First-principles data

AuPt2Mg3 (P4/mmm), -0.75% biaxial strain parallel to (110) by AM05 → density of states within about 0.2 eV of the Fermi energy 0.240 states/eV per atom, strain energy 1.114 meV per atom, mean biaxial stress (tension positive) -1.447 GPa
GaAs, substitutional Ba on the Ga site (BaGa) by DD-RSH-CAM → ZPL of the conduction-band-to-defect transition (initial charge state 0) 0.78 eV, Franck–Condon shift for electron capture at charge 0 0.35 eV, mean phonon energy of the q → q − 1 electron-capture transition with q = 0 19 meV, classical barrier for electron capture by multiphonon emission at a center of charge 0 0.13 eV, luminescence band maximum for radiative capture of an electron by the defect with charge 0 0.43 eV, luminescence band width at 300 K for capture of an electron by the defect with charge 0 0.32 eV
WTi2C2Si (P63mc) by DFT (PBEsol) → bulk modulus 229 GPa
Mg2Pd3Zn4 (C2/m) by DFT (r2SCAN) → orbital-resolved DOS at EF for Pd 4d (eV⁻¹ per Pd atom) 0.14, orbital-resolved DOS at EF for Zn 3d (eV⁻¹ per Zn atom) 0.005
ZnCrTiS4 (Imma) by r2SCAN+U and HSE06 → frequency ω of the strongest infrared-active mode 293 cm⁻¹, integrated molar absorption coefficient of the strongest IR band 557 km/mol, sum of IR intensities 2619 km/mol, maximum polar LO phonon wavenumber 409 cm⁻¹
MnP-type NiSi (Pnma) by BLYP → bulk modulus 134 GPa; vs measured: bulk modulus = 165 GPa (powder, 300 K, synchrotron X-ray diffraction in a diamond anvil cell)
Ta2TiO6 (P42/mnm) by r2SCAN+U → Ti root mean square displacement (1D RMSD) at 0 K 0.040 Å, Ta root mean square displacement (1D RMSD) at 0 K 0.029 Å, O root mean square displacement (1D RMSD) at 0 K 0.055 Å
PbFCl-type LaOCl by DFT (PBEsol) → formation enthalpy -3.24 eV atom⁻¹; vs measured: formation enthalpy = -243.8 kcal/mol, or -3.524 eV/atom (298 K)